Simulation summary

At the r2SCAN+rVV10 level, amorphous Al–La–Hf–Zr–O (14.3 at.% Al, 11.7 at.% La, 9 at.% Hf, 2.6 at.% Zr and 62.3 at.% O) (remark: a learned potential made the glass) shows an amorphous limit of thermal conductivity (Cahill–Pohl) at room temperature of 0.95 W/(m·K), a Cahill-Pohl minimum thermal conductivity at high temperature of 1.1 W/(m·K), a longitudinal sound velocity of 5.15 km s⁻¹ and a shear-wave velocity VS of 2.75 km s⁻¹.

At the r2SCAN meta-GGA level, AgSnO(PO4) (C2/c) (at 600 K) shows a median mean free path of heat carriers of 1.8 nm, a κ-weighted median phonon speed of 2.1 km s⁻¹ and a τ_median of heat-conducting phonons of 0.88 ps.

According to HSE06 hybrid DFT, SrPbO2 (P21/m) has a theoretical minimum direct energy gap of 3.42 eV.

According to r2SCAN meta-GGA, Ta substituting for Te in amorphous TeO2 (mean over sites, Fermi level at the valence band's top, against bcc Ta and trigonal Te) (remark: the same calculation in HSE06 failed its lab check; a learned potential made the glass) has a ΔEf (charge state +1) of -7.79 eV, a ΔEf (charge state 0) of -5.63 eV and a ΔEf (charge state -1) of -3.84 eV.

At the r2SCAN+rVV10 with HSE06 band edges level, Se substituting for Cl in tetragonal bismuth(III) oxychloride (optimal growth conditions for forming the defect) shows a charge-state +3 formation energy (EF at the VB maximum) of -1.26 eV, a charge-state +2 formation energy (EF at the VB maximum) of -0.70 eV, a charge-state 0 formation energy (EF at the VB maximum) of 1.25 eV and a charge-state -1 formation energy (EF at the VB maximum) of 2.64 eV.

According to r2SCAN meta-GGA, orthorhombic Au3GaBi2 (Imm2) has a bulk modulus of 82 GPa.

At the r2SCAN+rVV10 level, rhombohedral TlGdTe2(10-17) (R-3m) (outermost layer half a layer of Tl, subsurface Te, from the bulk band edges) shows an E_vac − E_VBM of 4.0 eV.

At the r2SCAN meta-GGA level, tetragonal Sc2MgRu (P4/mmm) shows an ε″ (interband, 0.5 eV) of 73, an ε″ (interband, 0.75 eV) of 46, an ε″ (interband, 1 eV) of 23, an ε″ (interband, 1.25 eV) of 25, an ε″ (interband, 1.5 eV) of 22 and an ε″ (interband, 2 eV) of 18.

According to r2SCAN meta-GGA, tetragonal NiIr (P4/mmm) has an ε″ (interband, 0.5 eV) of 227, an ε″ (interband, 0.75 eV) of 141, an ε″ (interband, 1 eV) of 93, an ε″ (interband, 1.25 eV) of 58, an ε″ (interband, 1.5 eV) of 41 and an ε″ (interband, 2 eV) of 28.

According to r2SCAN with HSE06 band edges, Mg substituting for Al in monoclinic La4Al2O9 (P21/c) (Wyckoff position 4e (0.15, 0.19, 0.62), at the chemical potential limit most favorable to the defect) (remark: further charges may be stable) has a charge-state +1 formation energy (EF at the VB maximum) of 1.70 eV, a charge-state 0 formation energy (EF at the VB maximum) of 1.64 eV and a charge-state -1 formation energy (EF at the VB maximum) of 2.84 eV.

According to r2SCAN meta-GGA, NiCu5Al6 (Cmmm) has an ε″ (interband, 3 eV) of 13 and an ε″ (interband, 5 eV) of 6.4.

According to DFT-LDA, CuAu-ordered copper indium disulfide (biaxially strained by -1% in the (001) plane) (remark: without LO-TO splitting) has a highest-frequency Γ mode without LO–TO splitting of 323 cm^-1. In experiments on unstrained CuInS2 (I-42d), the highest zone-centre phonon is 328 cm⁻¹ (infrared spectroscopy).

At the r2SCAN meta-GGA level, Ca2Pd2Sn3 (C2/m) shows a main component Vzz of the EFG tensor at Ca of -1.60 ×10²¹ V/m², an EFG asymmetry (Ca) of 0.56, an absolute value of the nuclear quadrupole coupling constant of calcium of 1.58 MHz, a highest ν_NQR(Ca) of 0.327 MHz, a main component Vzz of the EFG tensor at Pd of 2.11 ×10²¹ V/m² and an EFG asymmetry (Pd) of 0.82.

According to r2SCAN meta-GGA, V4NiPd (Cmmm) has a density of states N(E) averaged over approximately EF ± 0.2 eV of 0.992 states/eV per atom.

According to r2SCAN+rVV10 shifted to the HSE06 gap, monoclinic K3ScSb2Se6 (C2/m) has a static index of refraction (electronic only) of 2.97, a high-frequency dielectric constant of 8.84, a refractive index n (λ = 589 nm) of 3.91, a long-wavelength Δn of 0.489, a birefringence (λ = 589 nm) of 1.332 and a photon energy hν at the 1 per micron onset of direct absorption of 2.24 eV.

According to r2SCAN meta-GGA, tetragonal BaAuIn2Ga (I4mm) has a N(EF) including spin-orbit coupling of 0.37 per eV per atom.